Computed values

Pd4Au [Immm]; r2SCAN+SOC; orbital magnetic moment of gold with spins along c 0.019 μB
tetragonal GaCaP [No. 129]; GGA-PBEsol; density of states within about 0.2 eV of the Fermi energy 0.245 states/eV per atom; modulus of rigidity (Hill average) 28.51 GPa; Young's modulus E in the Hill approximation 70.89 GPa; elastic stiffness constant C$_{11}$ 86.12 GPa; elastic stiffness constant C$_{12}$ 42.31 GPa; elastic stiffness constant C$_{13}$ 10.84 GPa
rhombohedral ScKSSe [No. 160]; GGA-PBEsol; m$_e$* 0.64 m0
Ti4Ni3 [R-3]; r²SCAN; cell volume per atom 14 Å³ per atom
hexagonal WS$_2$ [No. 187], under biaxial strain of +1.5% in the (0001) plane; rev-vdW-DF2; cell volume per atom 19 Å³ per atom [experiment: unstrained WS2 (R3m): volume 17.74 Å³/atom (diffraction)]
AgZr3S6 [R-3]; r²SCAN; reflectivity (450 nm) 33 %; reflectivity (550 nm) 35 %; reflectivity (633 nm) 31 %; reflectivity (650 nm) 30 %
monoclinic InIrBa [No. 12]; r²SCAN; ρλ along the worst axis 60.0 ×10⁻¹⁶ Ω m²
amorphous silicon titanium oxide (Si$_{0.75}$Ti$_{0.25}$O$_2$); r2SCAN+rVV10 (remark: a learned potential made the glass); specific mass 2.44 g/cm^3
trigonal Sc$_4$CSb$_2$N [No. 164]; r²SCAN; average atomic basin volume of scandium from Bader analysis 10.7 Å^3; average atomic basin volume of carbon from Bader analysis 18.1 Å^3; average atomic basin volume of antimony from Bader analysis 31.3 Å^3; average atomic basin volume of nitrogen from Bader analysis 16.0 Å^3
rhombohedral TaBiBa$_2$O$_6$, zinc on the bismuth site, 1/4 substitution; r²SCAN (remark: doubtful); net spin magnetisation per cell 0.407 μB; max. atomic spin moment m$_s$ 0.021 μB
orthorhombic AlCd$_2$LiTe$_4$ [No. 31]; DD-RSH-CAM with spin-orbit coupling; theoretical lowest direct band-to-band transition energy minus band gap in DD-RSH-CAM 0.00 eV
rhombohedral LaTlSTe [No. 160]; GGA-PBEsol; elastic Debye temperature θ$_D$ 172.4 K
I-4 BPO4(100) on I4/mmm Ca4P2O(001); r2SCAN+rVV10; work of separation W$_{sep}$ 0.359 J/m2; closest atomic contact across the interface 2.46 Å; dipole potential step across the interface -0.260 eV
orthorhombic WZn$_2$CaN$_4$ [No. 31]; r²SCAN; cohesive energy per atom with spin-orbit coupling (SOC) 4.68 eV atom⁻¹
tetragonal Al$_4$ZnNi [No. 123]; r²SCAN; compression modulus 99 GPa
orthorhombic Ru$_4$MnCr [No. 38]; r²SCAN; magnetic moment per atom 0.0 μB per atom
trigonal Cu$_2$CaSrGe$_2$ [No. 164]; r²SCAN; ρλ along the worst axis 52.2 ×10⁻¹⁶ Ω m²; transport spin polarization -4 %
trigonal Rb$_3$YAs$_2$O$_8$ [No. 164]; a fit to the RPA's screening (on r2SCAN's bands); range-separation parameter μ 1.35 Å⁻¹
trigonal Ag$_2$PdY$_3$ [No. 164]; rMS-RPBEl (remark: doubtful: it includes the strain energy of another functional's geometry); heat of formation -0.6 eV atom⁻¹
amorphous hafnium titanium oxide (Hf$_{0.72}$Ti$_{0.28}$O$_2$); r2SCAN+rVV10 (remark: a learned potential made the glass; this method failed its lab check; its conductivities tend to be low); κ at 300 K in the Allen-Feldman model 0.882 W/m·K; thermal diffusivity coefficient at 300 K 0.339 mm²/s
amorphous Ge-S-Sb (31 at.% S and 19 at.% Sb, balance Ge); r2SCAN with HSE06's shift (remark: a learned potential made the glass; this method failed a lab check: Tauc gap, between like materials); theoretical Tauc gap 0.348 eV
tetragonal Al$_2$GeSe(101) [No. 122], half a layer of Se termination above Al; r²SCAN; surface energy averaged over both terminations 0.93 J/m2; average isotropic surface stress (positive = tensile) 0.5 N/m
tetragonal Pd$_5$ScS [No. 123]; r²SCAN; ε″ (interband, 0.5 eV) 31; ε″ (interband, 0.75 eV) 17; ε″ (interband, 1 eV) 16; ε″ (interband, 1.25 eV) 31; ε″ (interband, 1.5 eV) 43; ε″ (interband, 2 eV) 25
c-Zr$_3$N$_4$, yttrium on the zirconium site, 1/12 substitution; GGA-PBEsol; theoretical widest DOS gap near the Fermi level E$_F$ 0.831 eV; theoretical energy gap between occupied and unoccupied states 0.000 eV [experiment: undoped Zr3N4 (cubic Th3P4 type, I-43d): band gap 1.6 eV (direct; spectroscopy combined with theory, soft X-ray spectroscopy)]
TmAu(100)/BP(110); r2SCAN+rVV10 (remark: this method failed a lab check: work of separation); work of separation W$_{sep}$ 2.92 J/m2
orthorhombic PdZrSb [No. 62]; r²SCAN; CIELAB lightness 74; CIELAB a* 1; yellowness (b*) 0.00; C*$_{ab}$ 1
BaMoO$_3$(100)/SrNb$_2$O$_6$(011); r2SCAN+rVV10; closest atomic contact across the interface 1.92 Å; dipole potential step across the interface 0.24 eV
triclinic TcAs$_4$(10-1) [No. 2]; r²SCAN; surface energy γ 0.8 J/m2
cubic Ir$_3$Cr [No. 221], platinum on the chromium site, 11.1% Pt substitution; GGA-PBEsol; density of states within about 0.4 eV of the Fermi energy 0.819 states/eV per atom; near-E$_F$ spin polarization 22.75 %; net spin magnetisation per cell 7.571 μB; max. atomic spin moment m$_s$ 1.425 μB
Os(0001)/GeSe(100) Schottky contact; r2SCAN+rVV10 with HSE06 band edges (remark: this method failed a lab check: a barrier's change between two metals on one substrate); barrier height Φ$_{Bn}$ 0.47 eV; barrier height Φ$_{Bp}$ 0.86 eV
trigonal Ta$_2$TiCN$_2$ [No. 156]; LAK; density of states within about 0.2 eV of the Fermi energy 0.430 states/eV per atom; near-E$_F$ spin polarization 14.97 %; max. atomic spin moment m$_s$ 0.535 μB
NiCo2In3 [P4/mmm]; HSE06 (remark: doubtful); lowest optical phonon frequency at Γ (imaginary shown as negative) 65.55 cm^-1